First-principles data

Cs3BrCl2 in P-3m1, #164 was studied in GGA-PBEsol, where its mean linear thermal expansion coefficient at 300 K equals 51.00 10⁻⁶/K, its mean Grüneisen parameter at 300 K equals 2.311, its heat capacity at constant pressure at 300 K equals 163.62 J/(mol K) and its entropy at 298.15 K equals 320.10 J/(mol K). Within PET-OMAD-S (machine-learned potential), B1 silver monobromide (AgBr) (at 2 GPa) is found to have a mean linear thermal expansion coefficient at 300 K of 21.38 10⁻⁶/K, a mean Grüneisen parameter at 300 K of 2.118, a heat capacity at constant pressure at 300 K of 51.08 J/(mol K) and an entropy at 298.15 K of 101.90 J/(mol K). Experiment gives AgBr (Fm-3m) at ambient pressure a linear thermal expansion coefficient of 34.1 10⁻⁶/K (295 K, compiled room-temperature measurements), a Grüneisen parameter of 2.1 (from thermal expansion, compressibility and heat capacity) and a heat capacity of 52.38 J/(mol K) (298 K). Experiment gives AgBr (NaCl type, Fm-3m) at ambient pressure a standard entropy of 25.6 cal/(mol K) (298 K). rock-salt PbSe in Fm-3m (at 4 GPa) was studied in GGA-PBE, where its mean linear thermal expansion coefficient at 300 K equals 13.48 10⁻⁶/K, its mean Grüneisen parameter at 300 K equals 1.771, its heat capacity at constant pressure at 300 K equals 50.06 J/(mol K) and its entropy at 298.15 K equals 97.26 J/(mol K). In experiments on PbSe (Fm-3m) at ambient pressure, the linear thermal expansion coefficient is 20 10⁻⁶/K (293 K), the Grüneisen parameter is 2 (powder, 298 K, thermodynamic) and the heat capacity is 50.2 J/(mol K). In experiments on PbSe (clausthalite, Fm-3m) at ambient pressure, the standard entropy is 24.48 cal/(mol K) (298 K). rock-salt baria (BaO) was studied in LDA, where its mean linear thermal expansion coefficient at 300 K equals 12.45 10⁻⁶/K, its mean Grüneisen parameter at 300 K equals 1.688, its heat capacity at constant pressure at 300 K equals 47.68 J/(mol K) and its entropy at 298.15 K equals 70.56 J/(mol K). When it is measured, the linear thermal expansion coefficient is 17.8 10⁻⁶/K (B1, 293 to 1148 K), the Grüneisen parameter is 1.631 (rock salt, 298 K), the heat capacity is 47.78 J/(mol K) and the standard entropy is 72.07 J/(mol K) (298 K). Within GGA-PBEsol, ilmenite-type magnesium metagermanate (MgGeO3) in R-3, #148 is found to have a mean linear thermal expansion coefficient at 300 K of 7.496 10⁻⁶/K, a thermal expansion coefficient across the c axis at 300 K of 6.678 10⁻⁶/K, a thermal expansion coefficient along the c axis at 300 K of 9.133 10⁻⁶/K, a mean Grüneisen parameter at 300 K of 1.301, a heat capacity at constant pressure at 300 K of 90.30 J/(mol K) and an entropy at 298.15 K of 71.15 J/(mol K). Experimentally, it has a linear thermal expansion coefficient of 7.77 10⁻⁶/K (333 K, X-ray powder diffraction) and a linear thermal expansion coefficient of 6.84 10⁻⁶/K (in the basal plane, 315 K, X-ray powder diffraction). Experimentally, MgGeO3 (phase not stated) has a standard entropy of 70.5 J/(mol K) (298 K). Hf2TiB6 in R-3m, #166 was studied in PET-OMAD-S (machine-learned potential), where its mean linear thermal expansion coefficient at 300 K equals 5.989 10⁻⁶/K, its mean Grüneisen parameter at 300 K equals 1.442, its heat capacity at constant pressure at 300 K equals 146.25 J/(mol K) and its entropy at 298.15 K equals 118.98 J/(mol K). α-Sn in Fd-3m was studied in PET-OMAD-S (machine-learned potential), where its mean linear thermal expansion coefficient at 300 K equals 4.915 10⁻⁶/K, its mean Grüneisen parameter at 300 K equals 0.535, its heat capacity at constant pressure at 300 K equals 24.22 J/(mol K) and its entropy at 298.15 K equals 45.04 J/(mol K). Measurements on it find a linear thermal expansion coefficient of 4.7 10⁻⁶/K (295 K, X-ray powder diffraction), a heat capacity of 25.77 J/(mol K) (gray tin, 298 K) and a standard entropy of 10.55 cal/(mol K) (α (grey tin)). Measurements on Sn (tetragonal) find a Grüneisen parameter of 2.25 (from thermal expansion, bulk modulus and heat capacity). Within GGA-PBE, rock-salt potassium hydride (KH) (remark: doubtful) is found to have a mean linear thermal expansion coefficient at 300 K of 40.09 10⁻⁶/K, a mean Grüneisen parameter at 300 K of 1.214, a heat capacity at constant pressure at 300 K of 40.00 J/(mol K) and an entropy at 298.15 K of 51.60 J/(mol K). As measured, it has a linear thermal expansion coefficient of 36 10⁻⁶/K (295 K, quoted from Handbook of Physical Quantities) and a heat capacity of 37.91 J/(mol K). Within GGA-PBEsol, Ca4Se3S in Pm-3m, #221 is found to have a mean linear thermal expansion coefficient at 300 K of 14.73 10⁻⁶/K, a mean Grüneisen parameter at 300 K of 1.501, a heat capacity at constant pressure at 300 K of 192.72 J/(mol K) and an entropy at 298.15 K of 266.32 J/(mol K). Within GGA-PBEsol, rock-salt lead monotelluride (PbTe) in Fm-3m, #225 is found to have a mean linear thermal expansion coefficient at 300 K of 18.62 10⁻⁶/K, a mean Grüneisen parameter at 300 K of 2.073, a heat capacity at constant pressure at 300 K of 51.08 J/(mol K) and an entropy at 298.15 K of 109.18 J/(mol K). When it is measured, the linear thermal expansion coefficient is 19.8 10⁻⁶/K (298 K), the Grüneisen parameter is 2 (approximate value), the heat capacity is 12.08 cal/(mol K) (298 K) and the standard entropy is 110 J/(mol K) (298.15 K, evaluated compilation). Within PET-OMAD-S (machine-learned potential), Ta3Au in Fm-3m, #225 is found to have a mean linear thermal expansion coefficient at 300 K of 8.628 10⁻⁶/K, a mean Grüneisen parameter at 300 K of 2.225, a heat capacity at constant pressure at 300 K of 98.60 J/(mol K) and an entropy at 298.15 K of 167.20 J/(mol K). rock-salt BaSe in Fm-3m was studied in GGA-PBEsol, where its mean linear thermal expansion coefficient at 300 K equals 13.90 10⁻⁶/K, its mean Grüneisen parameter at 300 K equals 1.463, its heat capacity at constant pressure at 300 K equals 49.84 J/(mol K) and its entropy at 298.15 K equals 91.12 J/(mol K). In the lab, BaSe (Fm-3m) shows a standard entropy of 89.6 J/(mol K) (298 K). In2BPSb2 in I-4m2, #119 was studied in GGA-PBEsol (remark: doubtful: differences from other cells or methods may come from unequal k-meshes, smearings or other settings), where its mean linear thermal expansion coefficient at 300 K equals 3.690 10⁻⁶/K, its mean Grüneisen parameter at 300 K equals 0.476 and its entropy at 298.15 K equals 208.56 J/(mol K). Within GGA-PBEsol, SrCa3F8 in Pm-3m is found to have a mean linear thermal expansion coefficient at 300 K of 18.79 10⁻⁶/K, a mean Grüneisen parameter at 300 K of 1.795, a heat capacity at constant pressure at 300 K of 273.6 J/(mol K) and an entropy at 298.15 K of 291.5 J/(mol K). rock-salt tantalum(IV) carbide (TaC) in Fm-3m, #225 was studied in GGA-PBEsol, where its mean linear thermal expansion coefficient at 300 K equals 5.421 10⁻⁶/K, its mean Grüneisen parameter at 300 K equals 2.008, its heat capacity at constant pressure at 300 K equals 37.40 J/(mol K) and its entropy at 298.15 K equals 41.78 J/(mol K). Measurements on it find a linear thermal expansion coefficient of 6.29 10⁻⁶/K (fcc), a heat capacity of 8.76 cal/(mol K) (298.15 K, low-temperature calorimetry) and a standard entropy of 10.1 cal/(mol K) (S(298.15 K) - S(0 K)). rock-salt potassium iodide (KI) was studied in PET-OMAD-S (machine-learned potential), where its mean linear thermal expansion coefficient at 300 K equals 38.96 10⁻⁶/K, its mean Grüneisen parameter at 300 K equals 1.452, its heat capacity at constant pressure at 300 K equals 51.86 J/(mol K) and its entropy at 298.15 K equals 109.84 J/(mol K). As measured, KI (Fm-3m) has a linear thermal expansion coefficient of 37.9 10⁻⁶/K (295 K, compiled room-temperature measurements), a Grüneisen parameter of 1.63 (298 K, thermal expansion), a heat capacity of 52.93 J/(mol K) (298 K) and a standard entropy of 106.32 J/(mol K) (298.15 K). Ru3OsAl8 in Immm, #71 was studied in PET-OMAD-S (machine-learned potential), where its mean linear thermal expansion coefficient at 300 K equals 8.675 10⁻⁶/K, its mean Grüneisen parameter at 300 K equals 1.697, its heat capacity at constant pressure at 300 K equals 263.4 J/(mol K) and its entropy at 298.15 K equals 274.9 J/(mol K). columbium (Nb) in Im-3m, #229 (at 3 GPa) was studied in GGA-PBEsol, where its mean linear thermal expansion coefficient at 300 K equals 6.596 10⁻⁶/K, its mean Grüneisen parameter at 300 K equals 1.591, its heat capacity at constant pressure at 300 K equals 24.97 J/(mol K) and its entropy at 298.15 K equals 34.94 J/(mol K). When Nb (A2 (bcc), Im-3m) at ambient pressure is measured, the standard entropy is 36.55 J/(mol K) (298 K). When Nb (bcc, Im-3m) at ambient pressure is measured, the linear thermal expansion coefficient is 7.3 10⁻⁶/K (298 K), the Grüneisen parameter is 1.6 and the heat capacity is 24.6 J/(mol K). Within PET-OMAD-S (machine-learned potential), Pb2MoWO8 in I-4, #82 is found to have a mean linear thermal expansion coefficient at 300 K of 15.87 10⁻⁶/K, a mean Grüneisen parameter at 300 K of 1.481, a heat capacity at constant pressure at 300 K of 242.6 J/(mol K) and an entropy at 298.15 K of 331.8 J/(mol K). delafossite CuAlO2 in R-3m was studied in GGA-PBEsol, where its mean linear thermal expansion coefficient at 300 K equals 6.346 10⁻⁶/K, its mean Grüneisen parameter at 300 K equals 1.117, its heat capacity at constant pressure at 300 K equals 71.40 J/(mol K) and its entropy at 298.15 K equals 65.64 J/(mol K). Experiment gives CuAlO2 (R-3m) a linear thermal expansion coefficient of 4.1 10⁻⁶/K (delafossite, along c) and a standard entropy of 16 cal/(mol K) (298 K). B1 muriate of potash (KCl) was studied in LDA, where its mean linear thermal expansion coefficient at 300 K equals 29.68 10⁻⁶/K, its mean Grüneisen parameter at 300 K equals 1.528, its heat capacity at constant pressure at 300 K equals 50.18 J/(mol K) and its entropy at 298.15 K equals 77.90 J/(mol K). Experimentally, KCl (Fm-3m) has a linear thermal expansion coefficient of 36.4 10⁻⁶/K (300 K, X-ray diffraction), a Grüneisen parameter of 1.53 (3-layer polytype, from measured expansion and compressibility, Cv taken as 3R), a heat capacity of 12.31 cal/(mol K) (298 K) and a standard entropy of 83 J/(mol K) (298 K). Within GGA-PBEsol, In4SbAs3 in P-43m, #215 is found to have a mean linear thermal expansion coefficient at 300 K of 5.297 10⁻⁶/K, a mean Grüneisen parameter at 300 K of 0.616, a heat capacity at constant pressure at 300 K of 191.84 J/(mol K) and an entropy at 298.15 K of 325.12 J/(mol K). Within GGA-PBEsol, rock-salt MgS in Fm-3m is found to have a mean linear thermal expansion coefficient at 300 K of 15.00 10⁻⁶/K, a mean Grüneisen parameter at 300 K of 1.653, a heat capacity at constant pressure at 300 K of 46.00 J/(mol K) and an entropy at 298.15 K of 50.32 J/(mol K). When it is measured, the linear thermal expansion coefficient is 14.6 10⁻⁶/K (cubic), the heat capacity is 45.6 J/(mol K) (298.15 K, evaluated compilation) and the standard entropy is 50.3 J/(mol K) (cubic, 298 K). Within LDA, NaCl-type silver monochloride (AgCl) (at 2 GPa) is found to have a mean linear thermal expansion coefficient at 300 K of 17.64 10⁻⁶/K, a mean Grüneisen parameter at 300 K of 1.979, a heat capacity at constant pressure at 300 K of 49.78 J/(mol K) and an entropy at 298.15 K of 88.32 J/(mol K). As measured, AgCl (Fm-3m) at ambient pressure has a linear thermal expansion coefficient of 30.01 10⁻⁶/K (298 K), a Grüneisen parameter of 2.08, a heat capacity of 50.79 J/(mol K) (298 K) and a standard entropy of 22.97 cal/(mol K) (298 K, low-temperature calorimetry).